{"compound": "Ti₃Sr₄O₁₀", "space_group": "I4/mmm", "method": "r²SCAN", "mass per unit volume [g/cm³]": 5.06, "E_compound − E_competing phases [meV/atom]": -1, "atomization energy per atom [eV atom⁻¹]": 6.33}
{"compound": "Cu", "space_group": "Fm-3m", "method": "GGA-PBE", "elastic modulus C44 [GPa]": 77.26, "ν (Hill average)": 0.340, "v_L (polycrystal) [km/s]": 4.831, "polycrystalline transverse sound velocity [km/s]": 2.380, "θ_D from elastic constants [K]": 347.6, "expt.": "C44 75.4 GPa (fcc), Poisson's ratio 0.35 (fcc, 293 K), longitudinal speed of sound 4700 m/s (mean value), transverse speed of sound 2245 m/s, or 2.245 km/s (polycrystal, unstressed, polarised perpendicular to later stress axis, EMAR), Debye temperature 330 K (single crystal, from elastic constants, from literature single-crystal elastic constants)"}